{"formula": "HO₂Sm", "sg": "#11", "xc": "HSE06", "largest local magnetic moment (spin contribution) [Bohr magnetons]": 4.888}
{"formula": "CaF₆Mn", "sg": "#148", "case": "biaxially strained by +1% in the (0001) plane", "xc": "WC", "largest local magnetic moment (spin contribution) [Bohr magnetons]": 2.650}
{"formula": "Fr2RhF5", "sg": "P4/mmm", "xc": "r²SCAN", "largest local magnetic moment (spin contribution) [Bohr magnetons]": 0.000}
{"formula": "In2MnHf2S6", "sg": "C2/m", "xc": "mBEEF", "largest local magnetic moment (spin contribution) [Bohr magnetons]": 4.418}
{"formula": "NiBiO4", "sg": "I41md", "case": "(110) surface, 7.1 Å film", "xc": "HISS", "largest local magnetic moment (spin contribution) [Bohr magnetons]": 1.026}
{"formula": "Cs2MoF5", "sg": "P4/mmm", "xc": "HSE06", "remark": "not the ground state", "largest local magnetic moment (spin contribution) [Bohr magnetons]": 1.964}
{"formula": "Ba2V3O9", "sg": "P21", "xc": "MGGAC", "largest local magnetic moment (spin contribution) [Bohr magnetons]": 1.010}
{"formula": "FeLaO₃", "sg": "#167", "case": "90° spiral spin structure", "xc": "r²SCAN", "largest local magnetic moment (spin contribution) [Bohr magnetons]": 3.866, "observed": "FeLaO3 (orthorhombic perovskite, Pnma): ordered moment 4.6 μB (for Fe)"}
{"formula": "Co₃Ni(111) surface", "sg": "#221", "case": "slab thickness = 6.0 Å", "xc": "r²SCAN", "largest local magnetic moment (spin contribution) [Bohr magnetons]": 1.979}
{"formula": "double perovskite Ca₂O₆OsSc(010) surface", "case": "slab thickness = 11.2 Å", "xc": "HSE06", "remark": "not the ground state", "largest local magnetic moment (spin contribution) [Bohr magnetons]": 1.641}
{"formula": "CoGd₆Te₂", "sg": "#189", "case": "ε_[0001] = -1%, uniaxial", "xc": "HSE06", "remark": "doubtful", "largest local magnetic moment (spin contribution) [Bohr magnetons]": 7.201}